Compound; Symmetry; System; Method; Remark; Result; measured
Co6IrNi5; No. 65; -; DFT-r2SCAN; -; volume 11 Å³ per atom; -
AcCrO6Po; No. 163; -; DFT-r2SCAN; -; net magnetic moment 0.0 μB per atom; -
Pm2O3; Ia-3; start: HSE06; G₀W₀@HSE06; 4f levels left out; "least direct gap by G0W0 from HSE06 6.11 eV; excess of the least direct gap over the band gap by G0W0 from HSE06 0.04 eV"; -
silver aluminium oxide; No. 194; -; DFT-PBEsol; without LO-TO splitting; highest zone-center phonon frequency 782 cm⁻¹; AgAlO2 (3-layer polytype, R-3m): highest zone-centre phonon 711 cm⁻¹ (powder, Raman)
Ag7Ga7ReS12Te4Zn; No. 1; -; DFT-r2SCAN; -; net magnetic moment 0.0 μB per atom; -
Ag2Au8Zn3; No. 65; -; DFT-r2SCAN; -; "states at the Fermi level per eV per atom of its element (Ag 4d) 0.040; states at the Fermi level per eV per atom of its element (Au 5d) 0.068; states at the Fermi level per eV per atom of its element (Zn 3d) 0.005"; -
CMoNbSn; No. 164; -; MS0; -; volume 15 Å³ per atom; -
AgBiMo2O8; No. 82; -; DFT-r2SCAN; -; bulk modulus 89 GPa; -
CaZrO3 (100) (Pnma)/Cu3NbSe4 (110) (P-43m); -; -; r²SCAN+rVV10; -; "work of separation 0.97 J/m²; shortest distance across 1.87 Å; interface dipole -0.16 eV"; -
TaSi2 (10-11) (P6_422)/NbSi2 (10-11) (P6_222); -; -; r²SCAN+rVV10; -; "shortest distance across 2.55 Å; contact potential -0.434 eV"; -
BaSnF6 (01-12) (R-3)/Si (100) (Fd-3m) heterojunction, coincidence cell 3; -; -; r²SCAN+rVV10 with HSE06 band edges; -; "valence offset (film less substrate) -6.65 eV; conduction offset (film less substrate) -0.0174 eV"; -
FeInO6Te; No. 102; -; r²SCAN+U; -; formation energy -1.6 eV per atom; -
AgF6InTl2; No. 225; -; DFT-r2SCAN; -; "nearest neighbours (In–F) 2.07 Å; nearest neighbours (Ag–F) 2.37 Å; nearest neighbours (Tl–F) 3.15 Å"; -
CdSe3Zn2; -; Zn_Cd (q = 0) center in a sheet, 36-atom supercell; DFT (LDA); -; electron affinity 4.2 eV; -
BGa2NP2; No. 8; -; SevenNet-l3i5 (machine-learned potential); -; "shear modulus (Hill average) 43.19 GPa; Young's modulus (Hill average) 112.2 GPa; Poisson's ratio (Hill average) 0.299; Vickers hardness (empirical estimate) 6.522 GPa; longitudinal speed of sound in a polycrystal 5.836 km/s; transverse speed of sound in a polycrystal 3.125 km/s"; -
BaIr2In8; C2/m; -; DFT-r2SCAN; -; "mean Bader charge (Ba) 1.16 e; mean Bader charge (Ir) -1.30 e; mean Bader charge (In) 0.18 e"; -
As2BaPd2; No. 123; hole carriers; r²SCAN + spin-orbit coupling; The undoped crystal's own electrons and holes change the coefficient by 10 μV/K or more up to 10²¹ per cm³ at 300 K, up to 10²¹ at 600 K and up to 10²¹ at 900 K, and the second set's often at heavier doping and lower temperature too. Those values, of which some even have their sign reversed, hang on the overlap, and on giving electrons and holes the same relaxation time. r2SCAN can close a real gap; "Seebeck coefficient at 300 K (doping 1e+18 per cm³) -8 μV/K; Seebeck coefficient at 300 K (doping 1e+19 per cm³) -8 μV/K; Seebeck coefficient at 300 K (doping 1e+20 per cm³) -8 μV/K; Seebeck coefficient at 300 K (doping 1e+21 per cm³) -9 μV/K"; -
Hf2MnGa; P4/mmm; -; DFT-r2SCAN; -; "states at the Fermi level per eV per atom of its element (Hf 5d) 0.25; states at the Fermi level per eV per atom of its element (Mn 3d) 0.15; states at the Fermi level per eV per atom of its element (Ga 4s) 0.004; states at the Fermi level per eV per atom of its element (Ga 4p) 0.040"; -
Bi2O8OsSr; No. 65; -; r²SCAN shifted to the HSE06 gap + spin-orbit coupling; -; "refractive index at 589 nm (along a) 0.94; refractive index at 589 nm (along b) 2.31; refractive index at 589 nm (along c) 2.78"; -
BaKS4V; No. 11; -; r²SCAN+rVV10; -; formation energy -1.6 eV per atom; -
Ni2RuY3; No. 123; -; DFT-r2SCAN; -; states at the Fermi level 0.51 per eV per atom; -
PdZnZr4; No. 97; -; DFT-r2SCAN; -; "quadrupole coupling size (Pd) 21.6 MHz; highest NQR line (Pd) 6.48 MHz; field gradient Vzz (Zn) 3.17 ×10²¹ V/m²; field gradient's asymmetry (Zn) 0.00; quadrupole coupling size (Zn) 9.35 MHz; highest NQR line (Zn) 2.81 MHz"; -
Ca3OSi; No. 74; conduction electrons; r²SCAN + spin-orbit coupling; The undoped crystal's own electrons and holes change the coefficient by 10 μV/K or more up to 10¹⁸ per cm³ at 600 K and up to 10¹⁹ at 900 K, and the second set's often at heavier doping and lower temperature too. Those values, of which some even have their sign reversed, hang on the gap, and on giving electrons and holes the same relaxation time. r2SCAN usually makes a gap too narrow. HSE06 gives these bands a gap of 0.58 eV; "Seebeck coefficient at 600 K (doping 1e+18 per cm³) -151 μV/K; Seebeck coefficient at 600 K (doping 1e+19 per cm³) -252 μV/K; Seebeck coefficient at 600 K (doping 1e+20 per cm³) -110 μV/K"; -
Y4Au2In5; P2/m; -; DFT-r2SCAN; -; "width of hyperbolic range 0.00 eV; mean interband ε2 from 800 to 2500 nm 36"; -
CaFe4O16P4; No. 2; -; r²SCAN+U; -; "electron density of states mass 20 m_e; effective density of conduction states at 300 K 2.3e+21 per cm³; distance to the next conduction band of its spin 0.10 eV; hole density of states mass 21 m_e; effective density of valence states at 300 K 2.4e+21 per cm³; distance to the next valence band of its spin 0.02 eV"; -
Cu2HgSe4Si; No. 121; conduction electrons; HSE06 + spin-orbit coupling; -; "Seebeck coefficient at 900 K (doping 1e+18 per cm³) -379 μV/K; Seebeck coefficient at 900 K (doping 1e+19 per cm³) -204 μV/K; Seebeck coefficient at 900 K (doping 1e+20 per cm³) -114 μV/K"; -
Cu2IrMg8; No. 12; -; DFT-r2SCAN; -; "interband ε2 (3 eV) 9.0; interband ε2 (5 eV) 2.9"; -
α-cristobalite germanium oxide; -; Ga_Ge center, under the most favorable growth conditions for the defect; r²SCAN with HSE06 band edges; -; formation energy with Fermi level in mid gap 1.76 eV; -
gamma-Au9In4; -; +1.5% equibiaxial strain in (001); PET-OMat-S (machine-learned potential); -; volume 20 Å³ per atom; unstrained Au9In4 (P-43m): volume 18.34 Å³/atom (diffraction)
Al2LaPdZn; No. 44; -; DFT-r2SCAN; -; resistivity times mean free path along worst axis 17.7 ×10⁻¹⁶ Ω m²; -
NiPd9Ti2; No. 123; -; DFT-r2SCAN; -; "mean Bader charge (Ti) 1.60 e; mean Bader charge (Ni) 0.39 e; mean Bader charge (Pd) -0.40 e"; -
Br8MnZn2; No. 12; -; r²SCAN+U+rVV10; -; "energy above hull 112 meV/atom; density 4.37 g/cm³"; -